{"compound": "monoclinic ErO2H2Cl", "space_group": "P21/m", "system": "holes", "method": "r2SCAN + SOC", "highest power factor over relaxation time (300 K) [×10¹⁰ W/(m K² s)]": 7.2, "highest power factor over relaxation time (600 K) [×10¹⁰ W/(m K² s)]": 20, "highest power factor over relaxation time (900 K) [×10¹⁰ W/(m K² s)]": 33}
{"compound": "CaB4S7", "space_group": "Pmn21", "system": "B on S's site, site 4b at 0.24 0.84 0.51", "method": "hybrid DFT (HSE06)", "remark": "further charges may be stable", "transition level above valence band (+3/+2) [eV]": 0.05, "transition level below conduction band (+3/+2) [eV]": 3.73, "transition level above valence band (+2/+1) [eV]": 0.29, "transition level below conduction band (+2/+1) [eV]": 3.48, "transition level above valence band (+1/-1) [eV]": 1.12, "transition level below conduction band (+1/-1) [eV]": 2.66}
{"compound": "Cu2Ru2O5", "space_group": "P21", "method": "DFT (r2SCAN)", "magnetic moment [μB per atom]": 0.00}
{"compound": "PtS2", "space_group": "P21/c", "method": "r2SCAN+rVV10", "gap slope with pressure [meV/GPa]": -46.4, "calculated gap slope with log volume [eV]": 1.59, "calculated least direct gap slope with log volume [eV]": 3.12, "hydrostatic bulk modulus [GPa]": 34.2}
{"compound": "tetragonal digallium pentatelluride", "space_group": "I4/m", "method": "hybrid DFT (HSE06)", "calculated least direct gap [eV]": 1.55, "calculated band gap with spin-orbit coupling [eV]": 1.44, "experimental value": "Ga2Te5 (I4/m): smallest direct gap = 1.36 eV (film, optical absorption corrected for scattering)"}
{"compound": "HfO2 with an In3Pt metal gate", "method": "r2SCAN with HSE06 band edges", "remark": "a learned potential made the glass; doubtful", "hole barrier [eV]": 3.836}
{"compound": "cubic NaBr(100) deposited on cubic LaN(100)", "method": "r2SCAN+rVV10", "work of separation [J/m²]": 0.321, "shortest distance across [Å]": 2.78, "interface dipole [eV]": -0.0264}
{"compound": "tetragonal CuPdV3", "space_group": "I4mm", "system": "neutral vacancy on the Cu sublattice, 25-site supercell", "method": "DFT (r2SCAN)", "mean outward shift of the defect site's first shell of neighbours [Å]": -0.040, "largest shift of a host atom [Å]": 0.135}
{"compound": "trigonal ScLaRb2S4", "space_group": "P-3m1", "method": "optB86b-vdW", "remark": "doubtful", "hole mass (harmonic mean over directions) [m_e]": 2.091}
{"compound": "rhombohedral CmHI2", "space_group": "R3m", "method": "r2SCAN+rVV10", "net moment [μB per formula unit]": 0.00}
{"compound": "tetragonal Rh3W", "space_group": "I4/mmm", "method": "hybrid DFT (HSE06)", "bulk modulus [GPa]": 325}
{"compound": "GdFeO3-type TiYO3", "method": "r2SCAN+U", "largest atomic moment [μB]": 0.68, "magnetisation [T]": 0.20, "lead of parallel spins over the best other order [meV per magnetic atom]": 5, "experimental value": "ordered moment = 0.753 μB (for Ti, the component along the 7.6 Å axis, at 2 K, by neutron diffraction, on a powder), saturation moment per atom = 0.16 μB (orthorhombic GdFeO3-type perovskite, single crystal, magnetometry)"}